Computed values

potassium calcium fluoride KCaF3 in Pnma, sulfur-on-fluorine substitution (S_F), Wyckoff 8d, x = 0.21, y = 0.54, z = 0.71; HSE06 (remark: further charges may be stable); transition level ε(0/-) measured from the VBM: 4.98 eV; transition level ε(0/-) measured down from the CBM: 3.99 eV
MnP-type PdSi, (011) face, outermost layer Si, subsurface Pd; r2SCAN; displacement of surface silicon atoms away from the middle of the slab: -0.17 Å
MoSBr in F-43m; r2SCAN; phonon contribution to the Helmholtz free energy (T = 50 K): 43 meV/atom; phonon contribution to the Helmholtz free energy (T = 100 K): 40 meV/atom; phonon contribution to the Helmholtz free energy (T = 200 K): 25 meV/atom; phonon contribution to the Helmholtz free energy (T = 298 K): 1 meV/atom; phonon contribution to the Helmholtz free energy (T = 600 K): -114 meV/atom; phonon contribution to the Helmholtz free energy (T = 1000 K): -324 meV/atom
Ca2Mg2As2O in I4/mmm; r2SCAN; mean force-constant self-term for Ca: 88 N/m; mean force-constant self-term for Mg: 106 N/m; mean force-constant self-term for As: 104 N/m; mean force-constant self-term for O: 133 N/m
lanthanum platinum silicide La5Pt2Si2 in Cmce; r2SCAN; V/N: 27.3 Å³/atom
V2O3(SeO3)2 in P21/c, interstitial H; r²SCAN+rVV10 with HSE06 band edges (remark: further charges may be stable); no. of unpaired e⁻ (charge +1): 0.00; no. of unpaired e⁻ (charge 0): 1
nickel cobalt iron oxide NiCoFeO4 in Imma; r²SCAN+U shifted to the HSE06 gap; calculated absorption threshold measured from the band-gap energy: 0.16 eV; photon energy at which the direct absorption coefficient reaches 10 μm⁻¹: 3.27 eV; absorption coefficient at 589 nm from direct transitions: 0.00 per μm; theoretical maximum power conversion efficiency of a 0.5 μm thick solar cell from direct absorption: 8.9 %
aluminum selenide AlSe, 2D form, biaxial strain ε∥ = -1%; PBEsol (remark: without LO-TO splitting); top zone-centre optical mode: 461 cm^-1
intermetallic HfCoNi2 in P4/mmm; r2SCAN; magnitude of the Co quadrupole coupling constant: 7.24 MHz; highest-frequency Co NQR line: 1.55 MHz; main component Vzz of the EFG tensor at Ni: 1.53 ×10²¹ V/m²; ηQ(Ni): 0.80; magnitude of the Ni quadrupole coupling constant: 6.01 MHz; highest-frequency Ni NQR line: 3.31 MHz
barium silver fluoride Ba4AgF10 in R-3m; r²SCAN shifted to the HSE06 gap; calculated absorption threshold measured from the band-gap energy: 0.34 eV; photon energy at which the direct absorption coefficient reaches 10 μm⁻¹: 5.78 eV; absorption coefficient at 589 nm from direct transitions: 5.7 per μm; theoretical maximum power conversion efficiency of a 0.5 μm thick solar cell from direct absorption: 17.3 %
Ta3Ge2C2 in P-3m1, (0001) surface; r2SCAN (remark: on (0001), next to Ge); kinetic barrier to dissociative adsorption of H2O gas with the r2SCAN meta-GGA: 0.56 eV; r2SCAN saddle-point energy for H2O dissociation: 0.56 eV; H2O dissociated-state energy with the fragments next to each other (r2SCAN meta-GGA): -0.37 eV
intermetallic MgMnNi4 in F-43m; r2SCAN; Re(ε) at 633 nm: -9.6; imaginary part of the dielectric constant at a wavelength of 633 nm: 17
wolframite-type InTaO4; r²SCAN0; bulk modulus K: 206 GPa; vs measured: bulk modulus = 179 GPa (powder, X-ray diffraction under pressure)
intermetallic Ag9InAl2 in P4/mmm; r2SCAN; elastic constant C11: 116 GPa; elastic constant C12: 92.9 GPa; elastic constant C13: 99.6 GPa; elastic constant C33: 113 GPa; elastic constant C44: 50.1 GPa; elastic constant C66: 48.3 GPa
NdTe(100) [Fm-3m] deposited on InAs(110) [F-43m]; r²SCAN+rVV10; shortest interfacial contact distance: 2.94 Å; dipole-induced potential shift at the interface: -0.98 eV
yttrium platinum arsenide Y5Pt2As in I4/mcm; r2SCAN; position of the reflectivity dip: 470 nm; R_min at the reflectivity dip: 34 %
barium strontium silicide BaSrSi in P4/nmm; r2SCAN; E_above_hull: 37 meV/atom; energy of cohesion: 3.27 eV per atom; theoretical density: 3.76 g/cm^3
Sc8GeSe4S3 in R-3m; r2SCAN; ε2^inter(3 eV): 4.7; ε2^inter(5 eV): 7.9
lead gallium fluoride PbGaF5 in P212121; r2SCAN; bulk modulus K: 45 GPa
ytterbium aluminum silicide YbAl2Si2 in P-3m1, (11-20) face, 4.1 Å slab; r2SCAN (remark: doubtful); surface IP: 4.08 eV
silver indium sulfide AgIn5S8 in F-43m, vacancy on the sulfur sublattice (V_S), Wyck. 16e, frac. coords 0.87 0.87 0.87, defect's lowest-energy growth limit; r²SCAN with HSE06 band edges (remark: further charges may be stable); defect formation energy of the +2 charge state for EF at the valence band edge: -1.37 eV; defect formation energy of the +1 charge state for EF at the valence band edge: -0.47 eV; defect formation energy of the 0 charge state for EF at the valence band edge: 0.47 eV
Sr3GeSe4 in Pmn21; r²SCAN+rVV10 and r²SCAN; elastic constant C44: 15.3 GPa; elastic constant C55: 9.7 GPa; elastic constant C66: 13.6 GPa
lithium europium germanide LiEu2Ge3 in Pnnm; r2SCAN; ΔEf: -0.70 eV per atom
platinum zinc antimonide Pt6ZnSb in Fm-3m; rev-vdW-DF2; calculated electronic band gap: 0.00 eV